Simulation summary

When Pr2CF2 [P-3m1] is calculated with r2SCAN+rVV10, the volume is 17.2 Å³ per atom.
When Heusler Rh2MnSn is calculated with PBE+D3, the volume is 15.0 Å³ per atom. Experiment gives Rh2MnSn (Fm-3m) a volume of 15.27 Å³/atom (diffraction).
We ran GGA-PBEsol on Ti5Ir [Cmmm] and found that its volume is 15.7 Å³ per atom.
We ran r²SCAN on Li3Pd4Be16Al [R3m] and found that its volume is 9.7 Å³ per atom.
We ran HISS on TiNbSi [P4/nmm] and found that its volume is 16.2 Å³ per atom.
We ran r2SCAN+rVV10 on ScIn3S6 [C2/m] and found that its volume is 22.1 Å³ per atom.
When Co3CrSe4 [P-43m] is calculated with r²SCAN, the volume is 20.9 Å³ per atom.
We ran GGA-PBEsol on Mo4BP3 [P63/mmc] and found that its volume is 13.4 Å³ per atom.
We ran r²SCAN on Ti6TaIn5 [Cmmm] and found that its volume is 19.0 Å³ per atom.
We ran PET-OMat-S (machine-learned potential) on Mo7Al [Fm-3m] and found that its volume is 15.9 Å³ per atom.
We ran r2SCAN+rVV10 on C8H9NO2S [P-1] and found that its volume is 9.4 Å³ per atom. Measurements on it find a volume of 9.81 Å³/atom (200 K, diffraction).
When MnPaNpO6 [P21/c] is calculated with r2SCAN+U, the volume is 14.1 Å³ per atom.
We ran r²SCAN on Ca3LaGe2 [Pmc21] and found that its volume is 28.6 Å³ per atom.
We ran HSE12 on ScTa3Ag4 [I4mm] and found that its volume is 18.0 Å³ per atom.
When LaGaAl [I41md] is calculated with r²SCAN, the volume is 24.5 Å³ per atom.
When ZrCoZn [Imma] is calculated with r²SCAN, the volume is 15.3 Å³ per atom.